Computed values

With r²SCAN, we obtain for the cesium barium lead fluoride Cs3BaPb2F9 (#164) a volume per atom of 23.8 Å3/atom.

With r²SCAN, we obtain for the scandium gallium nitride Sc2GaN3 (#10) a volume per atom of 10.9 Å3/atom.

Calculations on Ba2SeH2 (#139) (-0.5% biaxial strain in the (100) plane) with PET-OMat-S+D3(BJ) (machine-learned potential) yield a volume per atom of 23.7 Å3/atom.

Calculations on Nb5VMo2 (C2) with r2SCAN+rVV10 yield a volume per atom of 16.7 Å3/atom.

Calculations on InAl7N5AsP2 (#6) (+1% uniaxial strain along [010]) with r2SCAN+D3(BJ)+SOC yield a volume per atom of 14.4 Å3/atom.

With WC, we obtain for CsBa2F5 (I4/mmm) a volume per atom of 21.5 Å3/atom.

Calculations on the lead tin selenide Pb3SnSe4 (#139) with GFN1-xTB (tight binding) yield a volume per atom of 25.0 Å3/atom.

With r²SCAN, we obtain for intermetallic TiHf (#123) a volume per atom of 19.7 Å3/atom.

With r²SCAN, we obtain for intermetallic FeZn3 (#221) a volume per atom of 13.0 Å3/atom.

In experiments on CsMo2O3(PO4)2 (P21/c), the volume is 15.27 Å³/atom (diffraction). Calculations on CsMo2O3(PO4)2 (#14) with r2SCAN+U yield a volume per atom of 15.7 Å3/atom.

Calculations on Cu3AgHg2Sn2S4Se4 (#1) with GAM yield a volume per atom of 26.1 Å3/atom.

With r²SCAN, we obtain for intermetallic BaZn2Ga2 (#129) a volume per atom of 21.9 Å3/atom.

With HSE06, we obtain for LaYCu2O2Te2 (#99) a volume per atom of 19.6 Å3/atom.

With r²SCAN, we obtain for intermetallic Pd6AlBi (#123) a volume per atom of 15.8 Å3/atom.

Calculations on In8As7Sb (#115) (+3.6% biaxial strain in the (001) plane) with GFN1-xTB (tight binding) yield a volume per atom of 29.2 Å3/atom.

Calculations on the niobium vanadium nitride Nb2VN3 (#38) with HSE06 yield a volume per atom of 9.9 Å3/atom.

With MACE-MPA-0 (machine-learned potential), we obtain for Sn4Cd2STe5 (#156) a volume per atom of 30.1 Å3/atom.

Calculations on the calcium titanium oxide CaTi5O11 (#62) with r²SCAN yield a volume per atom of 11.9 Å3/atom.

Calculations on Mn4CoPtNi4 (P4/m) with CHGNet 0.3.0 (machine-learned potential) (remark: not the ground state) yield a volume per atom of 12.2 Å3/atom.

Calculations on intermetallic HfRhAu2 (#123) with SCAN yield a volume per atom of 16.4 Å3/atom.

Calculations on AlB2AsPSb (#8) with PBEsol yield a volume per atom of 17.3 Å3/atom.

Calculations on AuIn (P63/mmc) with SevenNet-0 (machine-learned potential) yield a volume per atom of 23.5 Å3/atom.

Calculations on the francium vanadium chloride Fr2VCl5 (#123) with r2SCAN+U+rVV10 yield a volume per atom of 33.8 Å3/atom.

Calculations on K2Sn2Se5S (#1) with LDA yield a volume per atom of 28.8 Å3/atom.

With LDA, we obtain for ScGe2SbSeS4 (Cm) a volume per atom of 21.5 Å3/atom.

Calculations on ZnTl2SnAs4 (I-42m) with r²SCAN yield a volume per atom of 27.9 Å3/atom.

Calculations on a disordered solid solution of Ni1.5Co1.5V2O8 (#64) with r2SCAN+U yield a volume per atom of 10.9 Å3/atom.

Calculations on intermetallic HfFeIn5 (#123) with r²SCAN yield a volume per atom of 21.4 Å3/atom.

Calculations on the nickel iridium arsenide NiIrAs (#129) with r²SCAN yield a volume per atom of 13.3 Å3/atom.

With r²SCAN, we obtain for rock salt AlP (#225) a volume per atom of 16.1 Å3/atom.

With MS-PBEl, we obtain for intermetallic Ti4RuAu (#123) (+1.2% uniaxial strain along [001]) a volume per atom of 16.2 Å3/atom.

With SevenNet-0 (machine-learned potential), we obtain for intermetallic RhCu2Ga (#123) (+2% uniaxial strain along [110]) a volume per atom of 13.1 Å3/atom.